Simulation summary

Compound & Space group & Case & Theory & Remark & Result & observed \\
\hline
Cd$_{4}$Zn$_{4}$S$_{5}$Se$_{3}$ & P3m1 & - & PET-MAD-S 1.6 (machine-learned potential) & - & bulk modulus B$_{0}$ 60 GPa & - \\
Y$_{2}$Ti$_{2}$O$_{5}$Se$_{2}$ & I4/mmm & holes & r2SCAN with spin–orbit coupling & The undoped crystal's own electrons and holes change the coefficient by 10 μV/K or more up to 10¹⁹ per cm³ at 600 K and up to 10²⁰ at 900 K, and the second set's often at heavier doping and lower temperature too. Those values, of which some even have their sign reversed, hang on the gap, and on giving electrons and holes the same relaxation time. r2SCAN usually makes a gap too narrow. HSE06 gives these bands a gap of 1.13 eV & Seebeck coefficient at 300 K and a carrier concentration of 1e+18 cm⁻³ 476 μV K⁻¹; Seebeck coefficient at 300 K and a carrier concentration of 1e+19 cm⁻³ 278 μV K⁻¹; Seebeck coefficient at 300 K and a carrier concentration of 1e+20 cm⁻³ 89 μV K⁻¹; Seebeck coefficient at 300 K and a carrier concentration of 1e+21 cm⁻³ 66 μV K⁻¹ & - \\
Rb2TiBr4F2 & I4/mmm & - & HSE & - & theoretical E$_{g}$ (direct) 2.75 eV; theoretical band gap including spin-orbit coupling 2.68 eV & - \\
copper indium sulfide & R3m & - & r2SCAN with spin–orbit coupling & - & r²SCAN bandgap including SOC 0.39 eV & CuInS2 (tetragonal, I-42d): band gap = 1.5 eV (direct) \\
KH & Fm-3m & H vacancy, in equilibrium with the phases into which the crystal would decompose & r2SCAN with HSE06 band edges & - & formation energy ΔE$_{f}$ with the Fermi level at the center of the bandgap 0.00 eV & - \\
C$_{6}$H$_{17}$Cl$_{2}$N$_{3}$O$_{5}$Pt & P$\bar{1}$ & - & r2SCAN+rVV10 & - & m$_{e}$* (DOS) 15 mₑ; effective conduction band density of states (300 K) 1.4e+21 per cm³; splitting between the lowest and second-lowest conduction bands 0.00 eV; m$_{h}$* 16 mₑ; m*$_{DOS}$,h 9.1 mₑ; effective density of states in the valence band at 300 K 6.9e+20 per cm³ & - \\
Rb3YAc2O6 & C2/m & - & r²SCAN & - & EFG V$_{zz}$ (Y) 6.18 ×10²¹ V/m²; quadrupole asymmetry parameter for yttrium 0.00; EFG V$_{zz}$ (Ac) 49.6 ×10²¹ V/m²; quadrupole asymmetry parameter for actinium 0.01 & - \\
ScAlF$_{6}$ & Fm$\bar{3}$m & on the lattice of YAlF6 & HSE & - & theoretical E$_{g}$ 8.33 eV & - \\
Fe$_{2}$Pt & Fd$\bar{3}$m & - & r2SCAN with spin–orbit coupling & - & magnetization due to electron spin 1.78 T & - \\
LaAlO3 & I4/mcm & - & r2SCAN shifted to the HSE06 gap & - & long-wavelength refractive index 2.03; electronic part of the relative permittivity (ε$_{el}$) 4.11; index of refraction at 589 nm 2.06; long-wavelength birefringence 0.016; Δn(589 nm) 0.017; Abbe number (ν$_{d}$) 45 & LaAlO3 (R-3c): refractive index = 2 (single crystal, at 611 nm); LaAlO3 (perovskite, R-3c): electronic permittivity = 4.51 (single crystal, FTIR reflectivity with factorized TO-LO fit) \\
G-lanthanum disilicate & P2$_{1}$/c & at 300 K & r²SCAN & - & median mean free path of heat carriers 10 nm; κ-weighted median phonon speed 2.3 km/s; τ$_{median}$ of heat-conducting phonons 4.0 ps & - \\
AuSiAs & R3m & - & r²SCAN & - & theoretical minimum vertical band gap in the presence of SOC 1.34 eV & - \\